DFT results

β-CrSr2O4
functional: r2SCAN+U
bulk modulus B0: 71 GPa

aluminogermanate sodalite Al3Na4Ge3O12I
functional: r2SCAN meta-GGA
bulk modulus B0: 58 GPa

AlCo2Si (Fm-3m, cubic)
functional: r2SCAN meta-GGA
bulk modulus B0: 222 GPa

Mg2Ge2PSbAs2 (C2, monoclinic)
functional: HSE06 hybrid DFT
bulk modulus B0: 59 GPa

Ru2SiS4 (Fd-3m, cubic)
functional: r2SCAN meta-GGA
bulk modulus B0: 119 GPa

MgAl7 (Fm-3m)
functional: r2SCAN meta-GGA
bulk modulus B0: 84 GPa

211 MAX phase AlV2C
functional: rev-vdW-DF2
bulk modulus B0: 177 GPa
observed: bulk modulus = 152 GPa (polycrystal, ultrasonic speeds of sound)

Nb2TaSi2 (P4/mbm, tetragonal)
functional: GGA-PBEsol
bulk modulus B0: 212 GPa

murdochite-type MnMg6O8
functional: r2SCAN meta-GGA
bulk modulus B0: 152 GPa

Cu7Ni (Fm-3m, cubic)
functional: r2SCAN meta-GGA
bulk modulus B0: 172 GPa

GaCu2Y2 (Cmmm, orthorhombic)
functional: r2SCAN meta-GGA
bulk modulus B0: 78 GPa

Bi4Y5Sb (Immm, orthorhombic)
functional: r2SCAN+rVV10
bulk modulus B0: 62 GPa

PdTl2Se2 (Pbam, orthorhombic)
functional: r2SCAN+rVV10
bulk modulus B0: 43 GPa

Ni2LuB2C (I4/mmm, tetragonal)
functional: r2SCAN+D3
bulk modulus B0: 209 GPa

zircon-type HoPO4
functional: r2SCAN+rVV10
bulk modulus B0: 166 GPa
observed: bulk modulus = 152 GPa (zircon, single crystal, 300 K, high-pressure single-crystal XRD)

Sr3OTe2 (Pnma, orthorhombic)
functional: r2SCAN meta-GGA
bulk modulus B0: 37 GPa

Cr2SbS2 (P21/m)
functional: r2SCAN meta-GGA
bulk modulus B0: 41 GPa

CaLa4S5 (I4/m)
functional: r2SCAN+rVV10
bulk modulus B0: 82 GPa

Li2CaOTe (P4/mmm)
functional: GGA-PBEsol
bulk modulus B0: 56 GPa

ZnZrSc4 (P4/mmm, tetragonal)
functional: r2SCAN meta-GGA
bulk modulus B0: 65 GPa

FrCsAgGaCl6 (F-43m)
functional: GGA-PBEsol
bulk modulus B0: 34 GPa

SnAlAgSe4 (I-4, tetragonal)
functional: r2SCAN+rVV10
bulk modulus B0: 35 GPa

HfZrTi2N4 (P2/m)
functional: r2SCAN meta-GGA
bulk modulus B0: 272 GPa

In3W2Sc4C3 (C2/c, monoclinic)
functional: r2SCAN meta-GGA
bulk modulus B0: 126 GPa